{"compound": "CdVO3", "space_group": "Pnma", "method": "PBE", "theoretical density [g/cm³]": 5.02, "signed distance to the hull of all other phases (positive above) [meV per atom]": 51, "cohesive energy [eV atom⁻¹]": 4.97}
{"compound": "BN", "system": "Si substituting for B in a sheet, 25% Si", "method": "LDA", "remark": "doubtful", "EA [eV]": 3.8}
{"compound": "gadolinium scandate", "space_group": "P-3m1", "system": "superlattice with 2/2 periodicity", "method": "B3LYP+D3(BJ)-ATM", "largest on-site spin moment [μ_B]": 6.809}
{"compound": "ordered AlSb0.75As0.25", "space_group": "I-42m", "method": "HSE06", "calculated energy band gap [eV]": 1.7}
{"compound": "silicon ditelluride", "space_group": "C222", "method": "r2SCAN+rVV10", "formation energy from the elements [eV atom⁻¹]": -0.1}
{"compound": "AlCu4Y", "space_group": "Cmmm", "system": "H_i", "method": "r2SCAN", "single-atom hydrogen binding energy in the host [eV]": 0.16, "volume occupied by a single inserted H atom [Å³]": 1.1, "difference in total cell magnetic moment (with minus without one interstitial H atom) [μ_B]": 0.00}
{"compound": "V2C", "space_group": "P-3m1", "method": "PBEsol", "N(E) within ~0.2 eV of EF [states/eV per atom]": 0.526, "average vF [10⁵ m/s]": 2.115, "in-plane ρ0 × λ (⊥ c) [10⁻¹⁶ Ω m²]": 25.51}
{"compound": "CoFe2Ir", "space_group": "Fm-3m", "method": "r2SCAN+rVV10", "theoretical density [g/cm³]": 11.98, "signed distance to the hull of all other phases (positive above) [meV per atom]": 28, "cohesive energy [eV atom⁻¹]": 5.78, "D(EF) [per eV per atom]": 0.64}
{"compound": "CNNbTa", "space_group": "Pmm2", "system": "superlattice with 1/1 periodicity", "method": "PBE", "bulk modulus K [GPa]": 300}
{"compound": "L10 AuCu", "space_group": "P4/mmm", "measured": "volume = 14.39 Å³/atom (diffraction)", "method": "PBE", "V/N [Å³/atom]": 15}
{"compound": "BiF6GaK2", "space_group": "P2/m", "method": "r2SCAN", "magnetization M [μB/atom]": 0.0}
{"compound": "AsLiSe", "space_group": "P2_1/m", "method": "r2SCAN", "V/N [Å³/atom]": 23}
{"compound": "ordered CdS0.5Se0.5(11-20)", "space_group": "P3m1", "system": "10.5 Å slab", "method": "PBEsol", "mean nearest-neighbor separation [Å]": 2.519, "distance between the top and bottom atomic planes of the slab [Å]": 8.989, "minimum interatomic distance [Å]": 2.441}
{"compound": "AgTbTe2", "space_group": "P2_12_12_1", "method": "r2SCAN", "theoretical density [g/cm³]": 7.20, "signed distance to the hull of all other phases (positive above) [meV per atom]": 13}
{"compound": "La6NiSn2", "space_group": "Immm", "method": "r2SCAN", "magnetization M [μB/atom]": 0.0}
{"compound": "BaY2In3", "space_group": "P4/mmm", "system": "(001) surface", "method": "PBE", "electron work function [eV]": 1.9}
{"compound": "ScBeSi2", "space_group": "I4/mmm", "method": "PBEsol", "V/N [Å³/atom]": 14}
{"compound": "ScTaS6", "space_group": "Pm", "system": "sheet, 1 layer", "method": "PET-OMat-S+D3(BJ) (machine-learned potential)", "cleaving energy [J m-2]": 0.5}
{"compound": "AlAs6Ga5", "space_group": "Cm", "method": "HSE06@PBE", "calculated energy band gap [eV]": 1.3}
{"compound": "S2SeSn3", "space_group": "P3", "method": "r2SCAN", "calculated direct band gap [eV]": 1.78}
{"compound": "TiCu2Al", "space_group": "P4mm", "method": "PBEsol", "remark": "without LO-TO splitting", "top zone-centre optical mode [cm-1]": 312}
{"compound": "Mg2Zn3CdO6", "space_group": "Cm", "method": "r2SCAN", "V/N [Å³/atom]": 13}
{"compound": "Bi3KO6", "space_group": "R3", "method": "HSE06", "calculated energy band gap [eV]": 1.7}
{"compound": "sodium tellurite", "space_group": "P2_1/c", "method": "r2SCAN+rVV10", "calculated direct band gap [eV]": 3.65}
{"compound": "Ag4Se5Sn3", "space_group": "R-3m", "method": "PBE", "formation energy from the elements [eV atom⁻¹]": -0.2}
{"compound": "potassium hexachlorohafnate", "space_group": "P-31m", "method": "HSEsol", "calculated direct band gap [eV]": 5.65, "theoretical density [g/cm³]": 2.81, "signed distance to the hull of all other phases (positive above) [meV per atom]": 58}
{"compound": "Cl6MnRu", "space_group": "C2", "method": "r2SCAN+rVV10", "theoretical density [g/cm³]": 3.36, "signed distance to the hull of all other phases (positive above) [meV per atom]": -16, "cohesive energy [eV atom⁻¹]": 3.39, "D(EF) [per eV per atom]": 0.23}
{"compound": "ordered RbBr0.25Cl0.75", "space_group": "Pm-3m", "method": "PBEsol", "calculated energy band gap [eV]": 4.6}
{"compound": "AlN4Sc2Y", "space_group": "Cmmm", "method": "PBE0", "calculated smallest direct gap [eV]": 1.964}
{"compound": "CaMgS2", "space_group": "P4/mmm", "method": "PBE", "bulk modulus K [GPa]": 63}
{"compound": "K6BaP8O20", "space_group": "P-1", "method": "HSE06", "calculated direct band gap [eV]": 6.59}
{"compound": "potassium tantalate", "space_group": "Fd-3m", "measured": "band gap = 4.6 eV (powder)", "method": "HSE06", "calculated energy band gap [eV]": 4.8}